Simulation summary

When RhGa2Al6 (space group #189) is calculated with PBEsol+DMFT, the highest long-lived on-site d-electron moment in the paramagnetic (PM) phase is 0.012 μB, the max. instantaneous d moment is 1.079 μB and the mass enhancement factor is 1.005.
When BaCe2MnS5 (space group #140) is calculated with r2SCAN meta-GGA, the volume is 24.1 Å3/atom. Experiment gives it a volume of 24.13 Å³/atom (diffraction).
We ran r2SCAN+rVV10 on a P4/mmm NbIr(101)/P63/mmc Hf3Al3C5(0001) junction and found that its separation work is 3.85 J m-2, its shortest film–substrate distance is 2.41 Å and its contact potential difference is 1.16 eV.
We ran r2SCAN meta-GGA on Ni2AuSn (space group #59) and found that its DOS(EF) is 0.51 per eV per atom.
We ran HSE06 hybrid DFT on Na2SrPuBr8 (space group #10) and found that its theoretical band gap is 1.32 eV.
When Li2GeV2SiO10 (space group Pm) is calculated with r2SCAN shifted to the HSE06 gap, the n(0) is 1.94, the high-frequency dielectric constant is 3.75, the refractive index at 589 nm is 1.99, the long-wavelength birefringence is 0.090, the Δn(589 nm) is 0.115 and the Abbe number is 22.
When bismuth(III) sulfide (Bi2S3) (space group #12) is calculated with r2SCAN shifted to the HSE06 gap+SOC, the n(0) is 3.75, the high-frequency dielectric constant is 14.1, the refractive index at 589 nm is 4.69, the long-wavelength birefringence is 0.229, the Δn(589 nm) is 0.634 and the photon energy at which the direct absorption coefficient reaches 1 μm⁻¹ is 1.19 eV. Measurements on Bi2S3 (orthorhombic, Pnma) find an electronic permittivity of 10.9.
When C6H5O4N3 (space group P-1) is calculated with r2SCAN+rVV10, the calculated density is 1.75 g/cc, the E_hull (compound itself excluded from the hull) is 564 meV per atom and the cohesive energy Ec is 4.75 eV/atom.
We ran r2SCAN meta-GGA on Sr3Fe2B4C4AsP (space group #54) and found that its formation energy is -0.50 eV/atom.
When Fm-3m HfO2(110) on a Cm ScAl3N4(010) [wurtzite (11-20)] substrate is calculated with r2SCAN+rVV10 with HSE06 band edges, the ΔEv (HfO2 relative to ScAl3N4) is -1.13 eV and the ΔEc (HfO2 relative to ScAl3N4) is -0.74 eV.
We ran HSE06 hybrid DFT on NaGeAs (space group #186) (on the lattice of NaGeP) and found that its theoretical band gap is 1.05 eV.
When a P63/mmc TaS2(0001)/Pm-3m ScAl3(111) junction is calculated with r2SCAN+rVV10, the separation work is 1.75 J m-2, the shortest film–substrate distance is 2.41 Å and the contact potential difference is 1.77 eV.
When W3RhB3 (space group #63) is calculated with r2SCAN meta-GGA, the imaginary part of the interband dielectric function at 0.5 eV is 80, the imaginary part of the interband dielectric function at 0.75 eV is 54, the imaginary part of the interband dielectric function at 1 eV is 49, the imaginary part of the interband dielectric function at 1.25 eV is 42, the imaginary part of the interband dielectric function at 1.5 eV is 35 and the imaginary part of the interband dielectric function at 2 eV is 29.
When LaMo(PO4)2 (space group #164) is calculated with r2SCAN+U, the mean atoms-in-molecules (AIM) basin volume for La is 18.3 Å³, the mean atoms-in-molecules (AIM) basin volume for Mo is 13.7 Å³, the mean atoms-in-molecules (AIM) basin volume for P is 2.7 Å³ and the mean atoms-in-molecules (AIM) basin volume for O is 15.2 Å³.
When CrP2S7 (space group #5) is calculated with r2SCAN+rVV10, the monolayer WF is 6.37 eV, the net moment μ_net of the free-standing layer is 2 μB per formula unit, the geometric thickness of one layer (without vdW radii) is 3.51 Å, the single-layer strain on separation from the parent crystal is 0.0 %, the repeat distance per layer in the bulk is 6.16 Å and the shortest interlayer contact distance d_min is 3.48 Å.
When CaTa4O11 (space group P6322) (on the r2SCAN structure) is calculated with QSGW, the theoretical band gap is 6.66 eV. In experiments on it, the band gap is 4.4 eV (powder).